Within HSE06+D3, AsS₃Zn (C2/m) (biaxial ε∥ = +1.5%, (001) plane) is found to have a calculated minimum direct band gap of 2.878 eV, an E(ε) − E(0) of 3.675 meV atom⁻¹ and an average of the two in-plane principal stresses (tension taken as positive) of 2.027 GPa.
Within vdW-DF-cx, rhombohedral beta-CCuNS is found to have a calculated minimum direct band gap of 2.908 eV. When CCuNS (rhombohedral beta-CCuNS, R3m) is measured, the smallest direct gap is 3.84 eV (film, UV-vis absorption).
Within rSCAN, PbSe₂Te₂Zn₃ (Amm2) is found to have a calculated minimum direct band gap of 1.587 eV.
Rb2Pt (Fm-3m) (on the lattice of K2Pt) was studied in HSE06, where its calculated minimum direct band gap equals 2.387 eV.
ferroelectric LiNbO₃ (R3c) (+1% biaxial strain parallel to (112̄0), zero out-of-plane strain) was studied in DD-r2SCANH, where its calculated minimum direct band gap equals 5.849 eV. When unstrained LiNbO3 (R3c) is measured, the smallest direct gap is 3.9 eV (single crystal, 298 K, direct transition).
Within GW (G₀W₀@HSE06), ordered In₀.₄Ga₀.₂Al₀.₄Sb (I4̄m2) is found to have a calculated minimum direct band gap of 1.233 eV.
CrCu₂S₄ (I4̄2m) (external pressure of 2 GPa) was studied in HISS, where its calculated minimum direct band gap equals 1.628 eV.
Within HSE06, C₃Si (Pmma) is found to have a calculated minimum direct band gap of 1.665 eV.
Within r2SCAN+rVV10, Al₅Ga₂P₄Sb₃ (R3m) (biaxial ε∥ = +1.5%, (112̄0) plane) (remark: doubtful: the gap is so narrow that the bands may be crossed or inverted) is found to have a calculated minimum direct band gap of 0.018 eV.
Cl₂O₂U (R3̄m) was studied in HSE06+D3(BJ), where its calculated minimum direct band gap equals 4.024 eV.
Within AM05, H₄Rb₂Zn (I4/mmm) is found to have a calculated minimum direct band gap of 2.174 eV.
Within DSH, Al₂Se₃ (Imm2) is found to have a calculated minimum direct band gap of 2.965 eV. In experiments on Al2Se3 (wurtzite, P63mc), the band gap is 3.1 eV (298 K).
Ga₂S₂Te (Cc) was studied in evGW0@PBEsol, where its calculated minimum direct band gap equals 2.963 eV.
Within DD-r2SCANH, HgBe7S5Se3 (P3m1) is found to have a calculated minimum direct band gap of 2.436 eV and a median ħω of optical transitions of 8.279 eV.
GeNiO₃ (R3̄) was studied in PBEsol (remark: doubtful: two programs disagree under PBEsol), where its calculated minimum direct band gap equals 1.149 eV.
Within HSEsol, Au₂BeF₄ (I4̄2m) is found to have a calculated minimum direct band gap of 0.765 eV.
C₈H₄Br₂O₂ (C2/c) was studied in HSE06+D3(BJ), where its calculated minimum direct band gap equals 4.716 eV.
Within PBE0@PBE, the (010) facet of ordered Ga₀.₇₅Al₀.₂₅N (Cm) (slab thickness = 7.9 Å) is found to have a calculated minimum direct band gap of 3.905 eV. Experiment gives Ga0.75Al0.25N (alloy, P63mc) a band gap of 3.95 eV (film, 106 nm, 300 K, spectroscopic ellipsometry).
Within revM06, Al₃BNP₃ (Cm) is found to have a calculated minimum direct band gap of 2.416 eV and a median ħω of optical transitions of 7.360 eV.
Within r2SCAN, Ag₅Ba₂SSbSe₅ (Cm) is found to have a calculated minimum direct band gap of 1.137 eV.
Within evGW0@PBEsol, chalcopyrite As₂SiZn (external pressure of 3 GPa) is found to have a calculated minimum direct band gap of 1.384 eV. In experiments on As2SiZn (chalcopyrite, I-42d) at ambient pressure, the smallest direct gap is 2.13 eV (298 K).
Within LDA+U, BeMgSe₃Zn (P3m1) (+1.2% [11̄00]/[0001] shear strain) is found to have a calculated minimum direct band gap of 1.990 eV.
SrPb2Br5Cl (Cm) was studied in HSE06, where its calculated minimum direct band gap equals 4.349 eV.
Within r2SCAN, Be4CdS5 (P3m1) is found to have a calculated minimum direct band gap of 1.516 eV.
Within TASK, Ge₂Si (I4₁/amd) (biaxial ε∥ = -1%, (110) plane) is found to have a calculated minimum direct band gap of 0.889 eV.
Within HISS, the (001) facet of NaO₄S (P1̄) (slab thickness = 17.3 Å) is found to have a calculated minimum direct band gap of 7.979 eV.
Within HSEsol, AlBa₂O₆Ta (Fm3̄m) (lattice parameters set to Sr₂AlTaO₆ values) is found to have a calculated minimum direct band gap of 5.163 eV.
InGa5As6 (P31m) was studied in LAK, where its calculated minimum direct band gap equals 1.102 eV.
Within HSE06, CrO₁₂W₃ (I4mm) (lattice parameters set to W₃MoO₁₂ values) is found to have a calculated minimum direct band gap of 0.517 eV.
In5Ga2As7 (R3m) was studied in HSE06, where its calculated minimum direct band gap equals 0.366 eV.
Within HSE06+D3, BCl₂F (Cmcm) (external pressure of 6 GPa) is found to have a calculated minimum direct band gap of 6.369 eV.
Ag₂GeS₄Sr (I222) was studied in r2SCAN, where its calculated minimum direct band gap equals 1.012 eV.